Simulation summary

r2SCAN gives Sr2AuGe2Si (space group Fmmm) a permittivity at 633 nm (ε1) of 11 and a permittivity at 633 nm (ε2) of 16.
PBEsol gives FeSi-type ReSi a density of 13.21 g/cm³, an energy above competing phases of 50 meV/atom and a states at Fermi level of 0.65 per eV per atom. In the lab, ReSi (P213) shows a density of 13.4 g/cm³ (FeSi type (B20)).
HSE06 gives electron carriers in Ta2NdCsO7 (space group P4/mmm) a Seebeck coefficient at 600 K (doping 1e+18 per cm³) of -531 μV/K, a Seebeck coefficient at 600 K (doping 1e+19 per cm³) of -333 μV/K, a Seebeck coefficient at 600 K (doping 1e+20 per cm³) of -143 μV/K and a Seebeck coefficient at 600 K (doping 1e+21 per cm³) of -38 μV/K.
HSE06 predicts that the Mg_Al–N_O center in alpha-Al2O3 (space group R-3c) (remark: Mg_Al–N_O(+4) can rearrange into a lower defect; Mg_Al–N_O(+4) may not be converged) has a transition level above valence band (+4/+3) of 0.10 eV and a transition level below conduction band (+4/+3) of 8.00 eV.
r2SCAN predicts that Ce5Ge3C (space group Pm) has a magnetic moment of 0.44 μB/atom.
r2SCAN gives Fe2ReSi3 (space group Cmmm) a density of states within about 0.2 eV of the Fermi level of 0.449 states/eV per atom, a spin polarisation near the Fermi level of -29.22 % and a largest spin moment on one atom of 2.152 μB.
r²SCAN+rVV10 gives RbCaF3(100) (Pm-3m) with a VN(100) (Fm-3m) overlayer a shortest distance across of 2.28 Å and an interface dipole of 1.79 eV.
HSE06+SOC gives Cd2Ba3Sb4 (space group C2/m) a undoped Seebeck coefficient (third, 300 K) of 53 μV/K, a undoped Seebeck coefficient (third, 600 K) of 92 μV/K and a undoped Seebeck coefficient (third, 900 K) of 135 μV/K.
HSE06 gives orthorhombic BeSiN2 (space group Pna21) (-1.5% biaxial strain in the (010) plane) a volume of 8.1 Å³/atom. As measured, unstrained BeSiN2 (Pna21) has a volume of 8.36 Å³/atom (diffraction).
r2SCAN predicts that PtPd7Mn4 (space group P-1) has a mean Bader basin volume (Mn) of 11.3 Å³, a mean Bader basin volume (Pd) of 16.4 Å³ and a mean Bader basin volume (Pt) of 18.8 Å³.
HSE06 gives Al5CoSc (space group P4/mmm) a computed band gap of 0.00 eV.
MACE-MPA-0 (machine-learned potential) gives ScPd2Cu (space group I4/mmm) a volume of 15.7 Å³/atom.